Experimental results

In the laboratory, Nd2NiO4 (K2MgF4 type, I4/mmm, Z = 2) shows a volume of the conventional unit cell of 178.7 Å³. In the laboratory, CsAu (Pm-3m, 2 atoms per cell, X-ray diffraction) shows a volume of the conventional unit cell of 77.47 Å³. According to lab measurements, ZrRu2 (MgZn2 type (C14), P63/mmc, Z = 4) has a volume of the conventional unit cell of 194.7 Å³. According to lab measurements, Sn (Fd-3m, 8 atoms per cell, 293 K, semiconducting tin) has a volume of the conventional unit cell of 273.4 Å³. In the laboratory, BaCrO3 (6H, P63/mmc, 30 atoms per cell) shows a volume of the conventional unit cell of 375.9 Å³. In the laboratory, KZrSnF7 (Pmna, Z = 4, diffraction) shows a volume of the conventional unit cell of 620.1 Å³. In the laboratory, LiON3H2 (P63/mcm, 42 atoms per cell, diffraction) shows a volume of the conventional unit cell of 414.1 Å³. In the laboratory, C3H7O4N2S (Cc, Z = 8, 150 K, diffraction) shows a volume of the conventional unit cell of 1173 Å³. In the laboratory, GdRhPb (ZrNiAl type, P-62m, Z = 3, powder X-ray diffraction) shows a volume of the conventional unit cell of 196.3 Å³. According to lab measurements, CdO (Fm-3m, Z = 4, 298 K) has a volume of the conventional unit cell of 103.4 Å³. In the laboratory, Pr2Pb2O7 (Fd-3m, Z = 8, room-temperature powder XRD) shows a volume of the conventional unit cell of 1285 Å³. In the laboratory, Pr5C2Cl9 (P-1, 32 atoms per cell, diffraction) shows a volume of the conventional unit cell of 755.4 Å³. In the laboratory, Cr3C (Pnma, Z = 4) shows a volume of the conventional unit cell of 159.5 Å³. In the laboratory, MnH8SO8 (P21/c, 72 atoms per cell, 293 K, diffraction) shows a volume of the conventional unit cell of 664.3 Å³. In the laboratory, Ac2O3 (hexagonal, P-3m1, 5 atoms per cell) shows a volume of the conventional unit cell of 90.82 Å³. According to lab measurements, BaEr2S4 (Pnma, 28 atoms per cell, 100 K, diffraction) has a volume of the conventional unit cell of 696.8 Å³. According to lab measurements, Li4Be3P3ClO12 (P-43n, 46 atoms per cell, 298 K, diffraction) has a volume of the conventional unit cell of 517.2 Å³. According to lab measurements, Hg3AsClO4 (P213, Z = 4, X-ray diffraction) has a volume of the conventional unit cell of 592.3 Å³. In the laboratory, ZrP2O7 (K6_1 type, Pa-3, Z = 4) shows a volume of the conventional unit cell of 555.4 Å³. In the laboratory, CdH7C5NCl2O2 (P212121, 72 atoms per cell, 268 K, diffraction) shows a volume of the conventional unit cell of 902.4 Å³. In the laboratory, H12C5NClO (P21/c, Z = 4, 103 K, diffraction) shows a volume of the conventional unit cell of 669.8 Å³. According to lab measurements, Cu2FeSnS4 (stannite, I-42m, 16 atoms per cell) has a volume of the conventional unit cell of 319.6 Å³. According to lab measurements, GaFeO3 (alloy, R3c, hexagonal axes, 30 atoms per cell, neutron powder diffraction) has a volume of the conventional unit cell of 296.4 Å³. According to lab measurements, SrB2F8 (Pbca, 88 atoms per cell, 296 K, diffraction) has a volume of the conventional unit cell of 1235 Å³.